Calculated properties

Task: estimate the r2SCAN result for IrLiRb2F6 (Fm-3m).
Answer: principal EFG component Vzz at the Rb site 0.00 ×10²¹ V/m², principal EFG component Vzz at the Li site 0.00 ×10²¹ V/m², principal EFG component Vzz at the Ir site 0.00 ×10²¹ V/m², principal EFG component Vzz at the F site 16.0 ×10²¹ V/m² and fluorine electric field gradient (EFG) asymmetry parameter 0.00

Q: What does HSE06 give for ScBi3S6 (R-3) (remark: with a gap too narrow to bar tunnelling)?
A: The n-channel DIBL coefficient is 205 mV/V and the SS (nFET) is 91 mV per decade.

Task: estimate the PBEsol result for 2H-ZnS.
Answer: atomic volume 19.2 Å³/atom
When it is measured, the volume is 19.81 Å³/atom (diffraction).

Task: estimate the r2SCAN+rVV10 result for C6H7ClINO4 (P-1).
Answer: dNN(H–N) 1.03 angstrom, dNN(C–H) 1.08 angstrom, C–C nearest-neighbor distance 1.38 angstrom, dNN(O–Cl) 1.44 angstrom and dNN(C–I) 2.10 angstrom

Task: estimate the PBEsol result for HfSc2MgO6 (R3).
Answer: wavenumber of the lowest-lying optical phonon at the Brillouin zone centre (negative if imaginary) 172.5 cm^-1, average high-frequency dielectric constant 4.429, n∞ (orientational average) 2.105 and signed birefringence (nε − nω) -0.070

Q: What does r2SCAN+U give for K3PuF6 (P21/c)?
A: The magnitude of ms(Pu) with SOC is 4.22 Bohr magnetons and the net spin magnetic moment including spin–orbit interaction is 4.86 μB per formula unit.

Task: estimate the PBEsol result for AlIn2ScN4 (Cmmm) (at 6 GPa).
Answer: wavenumber of the lowest-lying optical phonon at the Brillouin zone centre (negative if imaginary) 125.6 cm^-1, average κL at 300 K 8.120 W/(m·K) and direction-averaged lattice contribution to the thermal conductivity at 300 K with every element isotopically pure 8.124 W/(m·K)

Task: estimate the r2SCAN+rVV10 and r2SCAN result for CdPb2O2Cl2 (C2/m).
Answer: ν of the strongest IR band 287 cm^-1, IIR of the strongest band 960 km/mol, total infrared intensity 3058 km/mol and highest longitudinal-optic (LO) polar mode frequency 522 cm^-1

Task: estimate the r2SCAN+rVV10 result for 1L-In2Se3-oct/1L-HfNI (remark: unreliable, as it has next to no gap).
Answer: interlayer binding energy per unit area 15.15 meV/Å^2 and interface spacing 3.645 angstrom

Q: What does r2SCAN give for PtPd3Sb (C2/m)?
A: The absorption cross section per unit volume of a small sphere in water from 400 to 700 nm is 19 μm²/μm³ and the absorption cross section per unit volume of a small sphere in water from 700 to 1350 nm is 4.7 μm²/μm³.

Task: estimate the r2SCAN result for NaLi2TlF6 (R3).
Answer: electron density-of-states effective mass 0.76 mₑ, electron effective density of states (Nc) at 300 K 1.7e+19 per cm³, hole effective mass 9.8 mₑ, density-of-states mass md* for holes 13 mₑ, hole effective density of states (Nv) at 300 K 1.2e+21 per cm³ and energy separation between the two highest valence bands 0.00 eV

Task: estimate the r2SCAN+rVV10 with HSE06 band edges result for an In vacancy (VIn) in tetragonal InAgSe2 (in the growth that favours it most).
Answer: defect formation enthalpy with the Fermi energy at midgap 2.16 eV